* MoCoAs₂ (P6₃/mmc, hexagonal): DFT-PBEsol volume 14.6 Å³/atom
* CaMgSn6 (P4/mmm): DFT-r2SCAN volume 26.1 Å³/atom
* NaGeBiTe₃ (Cm, monoclinic): PET-MAD-S 1.6 (machine-learned potential) volume 31.1 Å³/atom
* AlCsP₂TeS₆ (C2, monoclinic): r2SCAN+rVV10 volume 27.6 Å³/atom
* TlZnInCl4 (P21/m): r2SCAN+rVV10 volume 27.6 Å³/atom
* RbLi2AsS4 (I-42m): DFT-r2SCAN volume 23.6 Å³/atom
* In2ZrF6 (C2/m): DFT-r2SCAN volume 19.4 Å³/atom
* Nb3Si1.5B0.5 (P4/mbm), random alloy: DFT-r2SCAN volume 15.1 Å³/atom
* LaKTe₂ (R3m, rhombohedral): PET-MAD-S 1.6 (machine-learned potential) volume 39.6 Å³/atom; vs observed: LaKTe2 (R-3m): volume 38.36 Å³/atom (diffraction)
* LiIrSe2 (R-3m), +1.5% biaxial strain in the (11-20) plane: PET-OMAD-S (machine-learned potential) volume 18.3 Å³/atom
* NaYO₂ (sodium yttrium oxide) (P6₃/mmc, hexagonal): DFT-PBEsol volume 13.9 Å³/atom; vs observed: NaYO2 (C2/c): volume 13.62 Å³/atom (diffraction)
* Al₃Pt₂Ce (P6/mmm, hexagonal): DFT-PBEsol volume 17.6 Å³/atom